orthorhombic PdLa2Ca [Pnma] by DFT-r2SCAN → energy above hull 27 meV/atom, cohesive energy 3.93 eV/atom, states at Fermi level 0.73 per eV per atom, unenhanced Sommerfeld coefficient 6.88 mJ/(mol K²), density 5.41 g/cm³
CaAgGa4 [Cmcm] by DFT-r2SCAN → energy above hull 90 meV/atom, cohesive energy 2.98 eV/atom, states at Fermi level 0.24 per eV per atom, unenhanced Sommerfeld coefficient 3.36 mJ/(mol K²), density 6.10 g/cm³
tetragonal Rh5LaCaAs2 [P4/mmm] by DFT-r2SCAN → energy above hull 58 meV/atom, cohesive energy 5.07 eV/atom, states at Fermi level 0.42 per eV per atom, unenhanced Sommerfeld coefficient 9.00 mJ/(mol K²), density 8.73 g/cm³
orthorhombic OsB2 [Pmmn] by DFT-r2SCAN → energy above hull 0.0 meV/atom, cohesive energy 7.07 eV/atom, states at Fermi level 0.18 per eV per atom, unenhanced Sommerfeld coefficient 1.29 mJ/(mol K²), density 12.82 g/cm³, formation energy with spin-orbit coupling -0.214 eV/atom [experiment: Sommerfeld coefficient = 1.95 mJ/(mol K²) (below 10 K, by heat capacity, on a single crystal), density = 12.83 g/cm³ (orthorhombic, theoretical density from lattice)]
Ca3LaPt4 [P4/mmm] by DFT-r2SCAN → energy above hull 38 meV/atom, cohesive energy 5.13 eV/atom, states at Fermi level 0.31 per eV per atom, unenhanced Sommerfeld coefficient 5.84 mJ/(mol K²), density 9.92 g/cm³, formation energy with spin-orbit coupling -0.958 eV/atom
Zr3IrGa3 [Cmcm] by DFT-r2SCAN → energy above hull 68 meV/atom, cohesive energy 5.42 eV/atom, states at Fermi level 0.56 per eV per atom, unenhanced Sommerfeld coefficient 9.17 mJ/(mol K²), density 8.84 g/cm³, formation energy with spin-orbit coupling -0.749 eV/atom
monoclinic Ba2Ge2Si [C2/m] by DFT-r2SCAN → energy above hull 66 meV/atom, cohesive energy 3.85 eV/atom, states at Fermi level 0.33 per eV per atom, unenhanced Sommerfeld coefficient 3.90 mJ/(mol K²), density 4.96 g/cm³
hexagonal Sc5Sb [P-62m] by DFT-r2SCAN → energy above hull 119 meV/atom, cohesive energy 4.11 eV/atom, states at Fermi level 0.77 per eV per atom, unenhanced Sommerfeld coefficient 10.92 mJ/(mol K²), density 4.11 g/cm³, formation energy with spin-orbit coupling -0.330 eV/atom
orthorhombic lanthanum digermanide (LaGe2) [Cmmm] by DFT-r2SCAN → energy above hull 51 meV/atom, cohesive energy 4.61 eV/atom, states at Fermi level 0.53 per eV per atom, unenhanced Sommerfeld coefficient 3.75 mJ/(mol K²), density 6.50 g/cm³ [experiment: LaGe2 (phase not stated): Sommerfeld coefficient = 3.9 mJ/(mol K²) (specific heat); LaGe2 (α-ThSi2 type, I41/amd): density = 7.059 g/cm³ (pycnometric)]
Sc2Rh3Al [Cmmm] by DFT-r2SCAN → energy above hull 32 meV/atom, cohesive energy 5.76 eV/atom, states at Fermi level 0.16 per eV per atom, unenhanced Sommerfeld coefficient 2.28 mJ/(mol K²), density 7.66 g/cm³
Au2InSb [R-3m] by DFT-r2SCAN → energy above hull 66 meV/atom, cohesive energy 3.05 eV/atom, states at Fermi level 0.44 per eV per atom, unenhanced Sommerfeld coefficient 4.16 mJ/(mol K²), density 11.41 g/cm³, formation energy with spin-orbit coupling -0.098 eV/atom
tetragonal Au2Pt5Mg [I4/mmm] by DFT-r2SCAN → energy above hull 43 meV/atom, cohesive energy 4.91 eV/atom, states at Fermi level 0.89 per eV per atom, unenhanced Sommerfeld coefficient 16.72 mJ/(mol K²), density 18.34 g/cm³, formation energy with spin-orbit coupling -0.270 eV/atom
Ba2CaReO6 [Fm-3m] by DFT-r2SCAN → energy above hull 0.0 meV/atom, cohesive energy 5.85 eV/atom, states at Fermi level 0.35 per eV per atom, unenhanced Sommerfeld coefficient 8.2 mJ/(mol K²), density 6.75 g/cm³, formation energy with spin-orbit coupling -2.777 eV/atom
cubic AlPdRhNi [F-43m] by DFT-r2SCAN → energy above hull 82 meV/atom, cohesive energy 4.98 eV/atom, states at Fermi level 0.59 per eV per atom, unenhanced Sommerfeld coefficient 5.52 mJ/(mol K²), density 9.34 g/cm³
full-Heusler GaVRu2 by DFT-r2SCAN → energy above hull 0.0 meV/atom, cohesive energy 5.58 eV/atom, states at Fermi level 0.13 per eV per atom, unenhanced Sommerfeld coefficient 1.24 mJ/(mol K²), density 10.06 g/cm³
tetragonal Co4MgAs2 [P4_2/mnm] by DFT-r2SCAN → energy above hull 164 meV/atom, cohesive energy 3.87 eV/atom, states at Fermi level 0.60 per eV per atom, unenhanced Sommerfeld coefficient 9.80 mJ/(mol K²), density 7.29 g/cm³